Calculated properties

crystal  space group  system  method  calculated band gap [eV]  experiment
CsNpWO6  Imma  -  DFT-r2SCAN  0.34  -
Sr7CdGa16Te16Se16  P2  -  HSEsol  1.68  -
monoclinic BaAuCrTe3  P21/m, no. 11  -  r2SCAN+rVV10  0.08  -
monoclinic BaLaFeHfO6  Pc, no. 7  -  DFT-HSE06  3.69  -
Ag6CrCl12  R-3  -  DFT-HSE06  0.00  -
SrVF4  C2/c  -  DFT-HSE06  3.70  -
monoclinic Mg2RuSi2  C2/m, no. 12  -  DFT-r2SCAN  0.00  -
monoclinic AsP  P21/m, no. 11  -  DFT-HSE06  0.24  AsP (alloy, Cmce): band gap = 0.23 eV (FTIR absorption)
hexagonal Na3Sr3P2Sb  P-62m, no. 189  -  mBEEF  1.63  -
orthorhombic Pb2PtO6  Pnnm, no. 58  -  DFT-HSE06  0.96  -
L10 AuCu  -  uniaxial strain ε = -0.8% along [110]  DFT-HSE06  0.00  -
rhombohedral (CH6N3)(BF4)  R3m, no. 160  -  DFT-HSE06  7.35  optical gap = 6.42 eV (UV transmission cut-off edge)
trigonal ordered PbSi0.5Ge1.5  P3m1, no. 156  -  DFT-r2SCAN  0.00  -
trigonal Cu2TiN2  P-3m1, no. 164  -  GAM  0.00  -
monoclinic Li2CoMn(PO4)2  P21/m, no. 11  -  DFT-HSE06  4.40  -
hexagonal Ni2Sn  P63/mmc, no. 194  -  DFT-HSE06  0.00  -